FeCa2O3Br [No. 129] / HSE06 / calculated min. direct gap: 3.91 eV
TlDyPo2 [No. 166] / HSE06 (remark: 4f levels left out) / calculated min. direct gap: 1.30 eV
V2O5 [No. 62] / HSE06 / calculated min. direct gap: 3.73 eV; vs experiment: V2O5 (Pmmn): smallest direct gap = 2.3 eV (powder, diffuse reflectance)
ZrY3O6 [No. 148] / HSE06 / calculated min. direct gap: 1.08 eV / calculated band gap with SOC: 0.45 eV
GaHgNaF6 [No. 163] / r2SCAN / calculated min. direct gap: 3.58 eV / calculated band gap with SOC: 3.40 eV
PuPbK2Se4 [No. 10] / r2SCAN+rVV10 / calculated min. direct gap: 0.46 eV
ErBiGeO5 [Pbca] / HSE06 (remark: 4f levels left out) / calculated min. direct gap: 4.87 eV
CaRbBr2F [No. 123] / r2SCAN+rVV10 / calculated min. direct gap: 5.26 eV
MnSr2N3 [No. 2] / HSE06 / calculated min. direct gap: 1.75 eV
ferroelectric colemanite (CaB3O4(OH)3·H2O) / HSE06 / calculated min. direct gap: 7.60 eV / calculated band gap with SOC: 7.57 eV
BeNa2H4 [No. 62] / r2SCAN / calculated min. direct gap: 5.19 eV
Na2Cu2Zr3S8 [C2/m] / HSE06 / calculated min. direct gap: 1.65 eV / calculated band gap with SOC: 1.59 eV
AlRb3Cl6 [No. 14] / HSE06 / calculated min. direct gap: 6.31 eV / calculated band gap with SOC: 6.20 eV
LiBaLaCl6 [P-31c] / r2SCAN+rVV10 / calculated min. direct gap: 5.28 eV
GeTe2 [No. 122] / HSE06 / calculated min. direct gap: 1.82 eV
NaHgPO4 [Cmcm] / HSE06 / calculated min. direct gap: 3.64 eV
CdMg3I8 [No. 166] / r2SCAN+rVV10 / calculated min. direct gap: 2.64 eV / calculated band gap with SOC: 2.32 eV
Ga2BP3O12 [No. 176] / r2SCANh / calculated min. direct gap: 6.96 eV / density: 3.62 g/cm³ / energy relative to competing phases: 17 meV/atom
PaCrSe4 [No. 15] / HSE06 / calculated min. direct gap: 1.07 eV / calculated band gap with SOC: 0.97 eV
C12H13N3O5 [No. 2] / HSE06 / calculated min. direct gap: 4.10 eV / calculated band gap with SOC: 4.10 eV
Sb2F7 [P21/m] / HSE06 / calculated min. direct gap: 5.40 eV / calculated band gap with SOC: 5.35 eV
CePaMoO6 [P-31c] / HSE06 / calculated min. direct gap: 1.36 eV
ReTaO6 [No. 1] / HSE06 / calculated min. direct gap: 3.28 eV / calculated band gap with SOC: 3.24 eV
CoVTe2 [P21/c] / HSE06 / calculated min. direct gap: 0.40 eV
CdHgTe2 [No. 33] / HSE06+D3 / calculated min. direct gap: 0.90 eV / calculated band gap with SOC: 0.60 eV / density: 7.04 g/cm³ / energy relative to competing phases: 11 meV/atom
Rh2TeSeBr2 [No. 8] / r2SCAN+rVV10 / calculated min. direct gap: 0.82 eV / calculated band gap with SOC: 0.78 eV
RbCuScBr6 [P1] / HSE06 / calculated min. direct gap: 2.10 eV
SrNaSb [No. 216] / HSE06 / calculated min. direct gap: 2.23 eV
C12H10N2O [No. 7] / HSE06 / calculated min. direct gap: 3.56 eV / calculated band gap with SOC: 3.56 eV
Cu3PSe2S2 [No. 113] / HSE06 / calculated min. direct gap: 1.57 eV / calculated band gap with SOC: 1.42 eV
RhPb2F8 [No. 2] / HSE06 / calculated min. direct gap: 1.76 eV
Ta2Zn2NF11 [No. 69], treated as non-magnetic / HSE06 / calculated min. direct gap: 5.09 eV / density: 4.70 g/cm³